{"compound": "PtCoO2", "space_group": "#166", "system": "calcium substitutional on platinum (Ca_Pt), 25% Ca", "method": "BLYP", "electronic DOS in a window of about ±0.4 eV centered on the Fermi energy [states/eV per atom]": 0.174}
{"compound": "Ca3Pd3Al", "space_group": "#63", "system": "spin-orbit: if heavy", "method": "r2SCAN", "ρph(300 K) along the best-conducting direction (r2SCAN, SOC-corrected where applicable) [μΩ cm]": 13.70, "resistivity anisotropy ρ_max/ρ_min (r2SCAN, with any spin-orbit correction)": 3.25, "electrical resistivity due to phonon scattering at 77 K in the Ziman approximation, using r2SCAN with any correction for spin-orbit interaction [μΩ cm]": 3.99, "d ln ρe-ph/dT at T = 300 K (r2SCAN, SOC-corrected where applicable) [% per K]": 0.356, "τ_Drude(300 K) [fs]": 16.9, "plasma energy ħω_p (r2SCAN) [eV]": 3.58}
{"compound": "PtTlH4", "space_group": "#15", "method": "r2SCAN", "L*": 54, "CIELAB a*": 2, "CIELAB b* (+ yellow, − blue)": -3, "colour coordinate C* (CIELAB)": 3}
{"compound": "Cr3Rh", "space_group": "#221", "method": "rSCAN", "remark": "doubtful: a missing or small moment may come from starting with too little spin, or none", "ΔEf [eV per atom]": 0.39}
{"compound": "Sc3CoPd2", "space_group": "#123", "method": "BLYP", "cell volume per atom [Å³ per atom]": 17.9}
{"compound": "HoZn3", "space_group": "#62", "method": "r2SCAN", "cell volume per atom [Å³ per atom]": 17.7, "observed": "volume 18.45 Å³/atom (diffraction)"}
{"compound": "Rb2HgGa2Cl6", "space_group": "#2", "method": "r2SCAN+rVV10", "electric field gradient Vzz at Rb [×10²¹ V/m²]": 1.51, "η of the EFG at Rb": 0.44, "Rb quadrupolar coupling constant CQ (absolute value) [MHz]": 4.86, "highest Rb NQR frequency [MHz]": 2.51, "electric field gradient Vzz at Ga [×10²¹ V/m²]": -10.3, "η of the EFG at Ga": 0.25}
{"compound": "SrAg(SeO3)2", "space_group": "#15", "system": "at 600 K", "method": "r2SCAN", "phonon frequency at 50% of cumulative κ_lat (grain size 100 nm) [cm^-1]": 47, "phonon frequency at 90% of cumulative κ_lat (grain size 100 nm) [cm^-1]": 161}
{"compound": "Cs2NbI2Br4", "space_group": "#139", "method": "r2SCAN+rVV10", "mean phonon frequency ⟨ω⟩ for Cs atoms [cm^-1]": 48, "mean phonon frequency ⟨ω⟩ for Nb atoms [cm^-1]": 161, "mean phonon frequency ⟨ω⟩ for I atoms [cm^-1]": 78, "mean phonon frequency ⟨ω⟩ for Br atoms [cm^-1]": 96}
{"compound": "Cs4Dy3HoSe8", "space_group": "#166", "method": "r2SCAN+rVV10 shifted to the HSE06 gap", "remark": "4f levels left out", "theoretical blueshift of the absorption onset from the bandgap [eV]": 0.72, "direct optical absorption onset E_onset at 10 μm⁻¹ [eV]": 3.37, "direct-transition absorption coefficient α(589 nm) [per μm]": 0.00, "η_max of an ideal 0.5 μm thick solar cell (direct transitions only) [%]": 1.8}
{"compound": "HgGaSi5As3", "space_group": "#1", "method": "r2SCAN+rVV10", "cell volume per atom [Å³ per atom]": 21.9}
{"compound": "bixbyite In2O3", "space_group": "Ia-3", "system": "vacancy of In next to a vacancy of O", "method": "PBE0", "remark": "the host may rearrange around v_In–v_O(+2)", "transition level (2+/1-) above Ev [eV]": 1.87}
{"compound": "SrBi2Te4", "space_group": "R-3m", "system": "at 300 K", "method": "r2SCAN+rVV10", "force from third-order IFCs as % of that from second-order IFCs at classical thermal displacements": 22, "4ph percentage of the scattering rate of heat-carrying modes": 8, "off-diagonal contribution to lattice thermal conductivity in percent": 6}
{"compound": "InGa2AlP4", "space_group": "#111", "method": "PBEsol", "lowest zone-center optical phonon frequency (negative if imaginary) [cm^-1]": 78.19, "ε∞ (isotropic average)": 10.21, "polarization-averaged long-wavelength refractive index": 3.196}
{"compound": "Bi12SiO20", "space_group": "#197", "method": "B3LYP", "cell volume per atom [Å³ per atom]": 16.8, "observed": "volume 15.63 Å³/atom (diffraction)"}
{"compound": "SnF2", "space_group": "#9", "method": "r2SCAN + spin-orbit coupling", "bandgap (r2SCAN, SOC included) [eV]": 3.37}
{"compound": "crystalline CrNb on amorphous ZrO2", "method": "r2SCAN", "remark": "a learned potential made the glass", "work function of the separated electrode [eV]": 3.815, "unrelaxed W_sep [J/m2]": 3.077}
{"compound": "Ga7AlSb8", "space_group": "F-43m", "system": "Si on Al's site, in the growth that favours it most", "method": "r2SCAN+rVV10 with HSE06 band edges", "defect formation energy of the +1 charge state for EF at the valence band edge [eV]": 0.27, "defect formation energy of the 0 charge state for EF at the valence band edge [eV]": 1.19, "defect formation energy of the -1 charge state for EF at the valence band edge [eV]": 2.59}
{"compound": "Zr6MnSnPb", "space_group": "#174", "method": "r2SCAN", "cell volume per atom [Å³ per atom]": 21.8}
{"compound": "LiFeO2", "space_group": "Pnma", "method": "r2SCAN+U", "mass density [g/cm3]": 4.42, "decomposition energy ΔEd (compound minus competing phases) [meV per atom]": 25, "observed": "LiFeO2 (cubic, Fm-3m): density 4.368 g/cm³ (single crystal)"}
{"compound": "SiP", "space_group": "P-3m1", "method": "rev-vdW-DF2", "cell volume per atom [Å³ per atom]": 20.5, "observed": "SiP (Cmc21): volume 20.64 Å³/atom (293 K, diffraction)"}
{"compound": "BaHoAgSe3", "space_group": "Cmcm", "system": "temperature: 300, carriers: holes, doping: 19", "method": "AMSET in r2SCAN with spin-orbit coupling", "AMSET hole drift mobility at T = 300 K [cm²/Vs]": 20, "S (AMSET, p = 10¹⁹ cm⁻³, T = 300 K) [uV/K]": 225, "AMSET-calculated p-type power factor maximized over carrier concentration at 300 K [μW/(cm K²)]": 8.7}
{"compound": "Sc4SbTe3", "space_group": "Cmmm", "system": "Bi substituting for Sb, 1 in 4", "method": "HSE12", "electronic DOS in a window of about ±0.4 eV centered on the Fermi energy [states/eV per atom]": 0.496}
{"compound": "vacancy-ordered double perovskite Cs2TeBr6", "space_group": "Fm-3m", "method": "LDA", "cell volume per atom [Å³ per atom]": 32.7, "observed": "volume 35.71 Å³/atom (diffraction)"}
{"compound": "MoSi2-type Ti2Pd", "space_group": "I4/mmm", "system": "neutral Pd vacancy, Pd-rich", "method": "r2SCAN", "ΔEf without atomic relaxation [eV]": 2.50, "Δμ_tot [μB]": 0.0}
{"compound": "ZrNbAs", "space_group": "#139", "method": "r2SCAN", "L*": 79, "CIELAB a*": 0.00, "CIELAB b* (+ yellow, − blue)": 1, "colour coordinate C* (CIELAB)": 1}
{"compound": "BaP3", "space_group": "#14", "method": "r2SCAN+rVV10", "per-atom electron population of the occupied Ba(5p) states": 6.0, "occupied Ba 5p band centre relative to the VBM [eV]": -13.19, "per-atom electron population of the occupied P(3p) states": 3.8, "occupied P 3p band centre relative to the VBM [eV]": -3.37}
{"compound": "Y6WO12", "space_group": "#148", "system": "+3% biaxial strain in the (11-20) plane, other dimensions held", "method": "r2SCAN", "lowest zone-center optical phonon frequency (negative if imaginary) [cm^-1]": 94.68, "ε∞ (isotropic average)": 4.159, "polarization-averaged long-wavelength refractive index": 2.039}
{"compound": "orthorhombic ZnGeN2", "space_group": "#33", "method": "r2SCAN", "longest Ge–neighbour distance in the first coordination sphere [angstrom]": 1.866}
{"compound": "ordered Mg0.5Zn0.5Se", "space_group": "#31", "system": "zinc-site vacancy (V_Zn), in the growth that favours it most", "method": "r2SCAN+rVV10 with HSE06 band edges", "defect formation energy at mid-gap [eV]": 1.49}
{"compound": "Fe3Co3Rh2", "space_group": "#166", "method": "r2SCAN", "magnetization M [μB per atom]": 2.11}
{"compound": "Ga2Te2Se", "space_group": "#9", "method": "AMSET without the carriers' screening of phonons (r2SCAN's bands fitted to HSE06's, with spin-orbit coupling)", "AMSET hole drift mobility at T = 600 K [cm²/Vs]": 23, "AMSET-calculated p-type power factor maximized over carrier concentration at 600 K [μW/(cm K²)]": 9.7, "S (AMSET, p = 10¹⁹ cm⁻³, T = 600 K) [uV/K]": 350, "figure of merit zT at 600 K and optimal hole doping, using an assumed value of κl": 0.39, "μh (AMSET, 600 K, second-best axis) [cm²/Vs]": 25, "hole POP scattering rate at 600 K (undoped crystal) [per ps]": 113.6}